DFT results

Formula	Space group	Theory	Result	measured
titanium(II) oxide	P6₃/mmc	DFT-PBEsol	cell volume per atom 9.4 Å3/atom	TiO (Fm-3m): volume = 9.89 Å³/atom (diffraction)
CaMnSi (calcium manganese silicide)	P4/nmm	r²SCAN+rVV10	volumetric mass density 3.32 g cm⁻³; E_coh per atom 4.03 eV/atom	-
Rb3PtH5	P4/mbm	DFT (r2SCAN)	volumetric mass density 4.26 g cm⁻³; signed distance to the hull of all other phases (positive above) 4 meV per atom; E_coh per atom 2.60 eV/atom	-
SrSnF₆ (strontium tin fluoride)	R3̄	DFT (r2SCAN)	volumetric mass density 5.05 g cm⁻³; E_coh per atom 4.61 eV/atom	-